wurtzite gallium phosphide (P63mc), -1.5% biaxial strain parallel to (11-20); GFN1-xTB (tight binding); mean atomic volume: 22.1 Å^3/atom [expt.: unstrained GaP (F-43m): volume = 20.24 Å³/atom (diffraction)]
MgCu3Zn9 (C2/m); r²SCAN; 400–700 nm absorption cross section per volume of a sphere in water in the small-particle limit: 9.9 μm²/μm³; 700–1350 nm absorption cross section per volume of a sphere in water in the small-particle limit: 2.0 μm²/μm³
Sc4Rh3Al16 (P4/mmm); r²SCAN; CIE L*: 79; a*: -1; CIELAB b* (+ yellow, − blue): 3; colour coordinate C* (CIELAB): 3
Ta2WMoP4 (Pmm2); DFT-LDA; density of states within about 0.2 eV of the Fermi energy: 0.387 states/eV per atom
Tl2SnMg2Te4 (C2/m); PET-OMat-S (machine-learned potential); softest optical mode frequency at q = 0 (negative if unstable): 20.34 cm⁻¹
Ba2MgSnS5 (Cmc21); r2SCAN+rVV10; enthalpy of formation: -1.63 eV per atom
BaSr4O5 (C2/m); r²SCAN; enthalpy of formation: -2.92 eV per atom
Zn3Mo2N4 (R3m); r²SCAN; density: 7.47 g cm⁻³; decomposition energy (negative if stable): 81 meV per atom; E_coh: 4.18 eV per atom
AgBi3Te5 (C2/m); r2SCAN+rVV10; effective mass of holes in the b direction: 0.16 m_0; hole mass along an axis tilted 20° from [101]: 0.29 m_0; hole mass along an axis tilted 7° from [10−1]: 0.66 m_0
Sc2Si3 (Imm2), on the lattice of Y2Si3; GGA-PBEsol; density of states within about 0.2 eV of the Fermi energy: 0.451 states/eV per atom; polarization-averaged intraband plasma energy: 2.688 eV; directionally averaged resistivity–mean free path product: 27.54 10⁻¹⁶ Ω m²
ZrIr2Pd (P4/mmm), keeping the ZrIr2Ni lattice; GGA-PBEsol; bulk resistivity × MFP, basal plane: 8.102 10⁻¹⁶ Ω m²; ρ0 × λ (∥ c): 10.87 10⁻¹⁶ Ω m²
Fe3Al2Si4 (Cmcm); r²SCAN; mean Bader atomic volume of iron: 14.3 Å3; mean Bader atomic volume of aluminum: 5.8 Å3; mean Bader atomic volume of silicon: 13.8 Å3
Sr3CaBr6Cl2 (C2/m); r2SCAN+rVV10; principal component of the electric field gradient at the calcium site: 0.63 ×10²¹ V/m²; Ca quadrupolar asymmetry parameter ηQ: 0.20; absolute value of eQV_zz/h at the calcium nucleus: 0.617 MHz; frequency of the uppermost Ca NQR line: 0.132 MHz; principal component of the electric field gradient at the chlorine site: -3.59 ×10²¹ V/m²; Cl quadrupolar asymmetry parameter ηQ: 0.61
P63/mmc PtSb(10-10) on I41/a BaWO4(001); r2SCAN+rVV10 (remark: this method failed a lab check: work of separation); work of separation: 0.274 J m-2
BaMgZnS3 (Cmcm); r²SCAN; elastic shear modulus: 27.9 GPa; E: 70.8 GPa; Poisson's ratio σ: 0.27; density: 4.02 g cm⁻³; bulk modulus −V(∂P/∂V): 51.0 GPa; universal anisotropic index: 0.90
Zr2N2Po (Pnma); r2SCAN+rVV10; elastic shear modulus: 34 GPa; E: 91 GPa
Sc4PdIn3 (P4/mmm); r²SCAN; mean atomic volume: 21.3 Å^3/atom
SrZr(PO4)2 (P-1), electrons as charge carriers; r2SCAN + spin-orbit coupling (remark: The electrons are so heavy that they may hop rather than move in bands, which the calculation assumes); highest power factor normalised by the relaxation time at 300 K: 7.4 ×10¹⁰ W/(m K² s); highest power factor normalised by the relaxation time at 600 K: 10 ×10¹⁰ W/(m K² s); highest power factor normalised by the relaxation time at 900 K: 9.4 ×10¹⁰ W/(m K² s)
C22H24La2O16 (P-1); r2SCAN+rVV10; stiffness matrix element C24: 0.7 GPa; stiffness matrix element C25: -0.5 GPa; stiffness matrix element C26: 7.8 GPa; stiffness matrix element C34: -7.1 GPa; stiffness matrix element C35: -0.7 GPa; stiffness matrix element C36: 1.8 GPa
La6Bi3SbTe2 (C2/m); r2SCAN+rVV10; elastic shear modulus: 31.2 GPa; E: 79.0 GPa; Poisson's ratio σ: 0.27; density: 7.22 g cm⁻³; bulk modulus −V(∂P/∂V): 56.4 GPa; universal anisotropic index: 2.1
ZnAlCl4 (P-1); HSE06+D3(BJ); enthalpy of formation: -1.45 eV per atom
HfZrO4 (Pc), La on Hf's site next to Si on Hf's site, an ordered alloy; HSE (remark: the host may rearrange around La_Hf–Si_Hf(+1)); net magnetic moment of the defect with charge +1: 2 Bohr magnetons
ScNpO4 (Cmmm); r²SCAN; closest Np–O contact distance: 2.05 Å; closest Sc–O contact distance: 2.07 Å
IrPtZnGa (F-43m); r²SCAN; electronic density of states at the Fermi level N(EF): 0.45 per eV per atom
AuZn (P-6m2), keeping the AuAl lattice; r²SCAN (remark: doubtful); ⟨vF⟩: 10.06 10⁵ m/s
CdGeN2 (cadmium germanium nitride) (R-3m); r²SCAN; density of states within about 0.2 eV of the Fermi energy: 0.141 states/eV per atom; elastic tensor component C11: 99.50 GPa; elastic tensor component C12: 50.30 GPa; elastic tensor component C13: 66.42 GPa; elastic tensor component C33: 244.3 GPa; elastic tensor component C44: -13.77 GPa
AlSnSbO6 (P-31c); r²SCAN; enthalpy of formation: -2.12 eV per atom
AgCu3Ni2Sn2 (R-3m), (11-20) face, 8.6-Å-thick slab; r²SCAN; workfunction: 4.54 eV
KVP2O7 (P21/c); r2SCAN+U; Js: 0.16 T
YCoGa (P-62m); GGA-PBEsol; bulk modulus B0: 110 GPa
V2WO8 (Cm), F on O's site, site 2a at 0.0 0 0.62, in the growth that favours it most; r2SCAN with HSE06 band edges (remark: further charges may be stable); formation energy (charge +1, Fermi level at VBM): -2.21 eV
TaTiZnGa (I-4m2), keeping the ZrTiZnGa lattice; HSE; density of states within about 0.2 eV of the Fermi energy: 0.505 states/eV per atom; ⟨vF⟩: 4.938 10⁵ m/s